Computed values

wurtzite magnesium telluride / r²SCANh / calculated smallest direct gap 3.669 eV; vs experimental value: band gap = 3.49 eV (β, wurtzite, direct)
α-Zr2N2S / PBE / calculated smallest direct gap 1.628 eV
InAlP2 (space group P3m1) / PBE / calculated smallest direct gap 1.644 eV; vs experimental value: Al0.5In0.5P (alloy, F-43m): smallest direct gap = 2.69 eV (film, 5 K)
BN (space group P-6m2), at 6 GPa / LDA / calculated smallest direct gap 4.111 eV; vs experimental value: BN (hexagonal (h-BN), P63/mmc): smallest direct gap = 6.4 eV (film, 300 K, photocurrent spectroscopy)